Calculations on Sc3Ru3Ge2Si in P-62m with r2SCAN yield a bulk modulus of 162 GPa.

Calculations on a (001) thin film of sodium metathioantimonite (NaSbS2) (≈11 Å thick, Na → Tl substitution at the outermost Na sites) with optB88-vdW yield an ionization potential of 4.23 eV.

With r2SCAN, we obtain for intermetallic MnPd9Bi2 in P4/mmm a mean Bader charge (Mn) of 0.95 e, a mean Bader charge (Pd) of -0.26 e and a mean Bader charge (Bi) of 0.71 e.

Calculations on alpha-zinc pyrovanadate in C2/c with r2SCAN yield a theoretical band gap of 2.80 eV.

With r2SCAN, we obtain for FrAgGeF6 in P312 a hole mass (in the ab plane) of 32 m_e.

With r2SCAN, we obtain for ordered Hf0.5Ti0.5Si2 in Amm2 an interband ε2 (3 eV) of 20 and an interband ε2 (5 eV) of 16.

In experiments on BaWO4 (I41/a), the density is 6.4 g/cm³ (tetragonal) and the bulk modulus is 52 GPa (scheelite, 300 K, powder x-ray diffraction under pressure). With r2SCAN, we obtain for scheelite-type barium tungsten oxide in I41/a a shear modulus of 26.2 GPa, a Young's modulus of 69.1 GPa, a Poisson ratio of 0.32, a density of 6.33 g/cm³, a hydrostatic bulk modulus of 62.8 GPa and a universal anisotropy index of 0.63.

Calculations on Sc4GaTe (scandium gallium telluride) in Pnma with r2SCAN yield a mean Bader charge (Sc) of 1.18 e, a mean Bader charge (Ga) of -2.83 e and a mean Bader charge (Te) of -1.89 e.

With r2SCAN + spin-orbit coupling, we obtain for intermetallic CrMnCoGa in F-43m an orbital moments (spins along a, Cr) of -0.009 μB, an orbital moments (spins along a, Mn) of 0.008 μB and an orbital moments (spins along a, Co) of 0.036 μB.

Experiment gives C8H8N2O2 (C2/c) at ambient pressure a volume of 9.38 Å³/atom (133 K, diffraction). Calculations on C8H8N2O2 in C2/c (at 3 GPa) with r2SCAN+D3(BJ) yield a volume of 7.8 Å³ per atom.

Calculations on cadmium diarsenide (CdAs2) in I4122 (-1.5% (110) biaxial strain) with optPBE-vdW yield a lowest optical phonon at the zone centre (negative if imaginary) of 41.84 cm⁻¹.

With HSE06 + spin-orbit coupling, we obtain for holes in BaSr4S5 in Immm a highest power factor over relaxation time (with a coefficient of at least 100 microvolt per K, 300 K) of 16 ×10¹⁰ W/(m K² s).